Within r²SCAN, Ca2PdCu3Sb4 (calcium palladium copper antimonide) (space group #115) is found to have an average Bader charge of Ca of 1.45 e, an average Bader charge of Pd of -0.66 e, an average Bader charge of Cu of -0.17 e and an average Bader charge of Sb of -0.43 e.
BaPd2Bi2 (space group P21/m) was studied in r2SCAN+rVV10, where its calculated SOC-corrected band gap equals 0.00 eV.
Within r2SCAN with spin–orbit coupling, tantalum diarsenide (TaAs2) (space group #12) (remark: The undoped crystal's own electrons and holes change the coefficient by 10 μV/K or more up to 10²⁰ per cm³ at 300 K, up to 10²⁰ at 600 K and up to 10²¹ at 900 K, and the second set's often at heavier doping and lower temperature too. Those values, of which some even have their sign reversed, hang on the overlap, and on giving electrons and holes the same relaxation time. r2SCAN can close a real gap. HSE06 gives these bands no gap) is found to have an undoped Seebeck coefficient along the third-best conducting direction at 300 K of 34 uV/K, an undoped Seebeck coefficient along the third-best conducting direction at 600 K of 25 uV/K and an undoped Seebeck coefficient along the third-best conducting direction at 900 K of 19 uV/K.
Within r2SCAN+U and HSE06, RbVF4·2H2O (space group #15) is found to have a centre of the most intense infrared absorption band of 3234 cm⁻¹, a highest infrared intensity among the vibrational modes of 3620 km/mol, a ΣI_IR of 10636 km/mol and a highest polar LO phonon frequency of 3350 cm⁻¹.
Within MACE-MPA-0 (machine-learned potential), PdSn2 (space group Fm-3m) is found to have a volume of 24 A^3/atom. Experimentally, PdSn2 (I41/acd) has a volume of 21.37 Å³/atom (diffraction).
Within r2SCAN+rVV10 with HSE06 band edges, a HfSi(210)/cubic C(100) stack (remark: this method failed a lab check: a barrier's change between two metals on one substrate) is found to have an n-type Schottky barrier height of 4.29 eV and a p-type Schottky barrier height of 1.01 eV.
TiO2-Ta2O5 glass (molar ratio 83.7:16.3) was studied in r2SCAN+rVV10 (remark: a learned potential made the glass), where its high-frequency dielectric constant equals 5.30 and its ε(0) equals 27.9.
Within r²SCAN, NbCo2B2 (niobium cobalt boride) (space group #139) is found to have a mean Nb Bader volume of 11.6 Å^3, a mean Co Bader volume of 9.8 Å^3 and a mean B Bader volume of 8.3 Å^3.